r2SCAN+D3(BJ) predicts that Br8C10N2 (P21/c, #14) has an average volume per atom of 21 Å3/atom. GGA-PBEsol predicts that Cs2I2KNaO (Immm, #71) has an average volume per atom of 37 Å3/atom. r2SCAN meta-GGA predicts that PSc2Te (P63/mmc, #194) has an average volume per atom of 22 Å3/atom. BEEF-vdW gives ordered Ga0.4Sc0.4Al0.2N (R3m, #160) an average volume per atom of 10 Å3/atom. r2SCAN meta-GGA predicts that Al3Ga2Zn (P-1, #2) has an average volume per atom of 16 Å3/atom. r2SCAN meta-GGA predicts that LaAgO3 (Ama2) has an average volume per atom of 15 Å3/atom. When CO4Pb2 (P212121) is measured, the volume is 15.43 Å³/atom (diffraction). r2SCAN meta-GGA gives CO4Pb2 (P212121, #19) an average volume per atom of 16 Å3/atom. r2SCAN meta-GGA gives Y3ZrNi8 (R3m) an average volume per atom of 15 Å3/atom. r2SCAN meta-GGA gives PdSSn (P213, #198) an average volume per atom of 20 Å3/atom. r2SCAN meta-GGA gives FeInMg3N4 (Pc, #7) an average volume per atom of 13 Å3/atom. BEEF-vdW gives Be4FeSn (F-43m, #216) an average volume per atom of 10 Å3/atom. r2SCAN+rVV10 predicts that C20H24CdCl2N4O10 (P-1, #2) has an average volume per atom of 9 Å3/atom.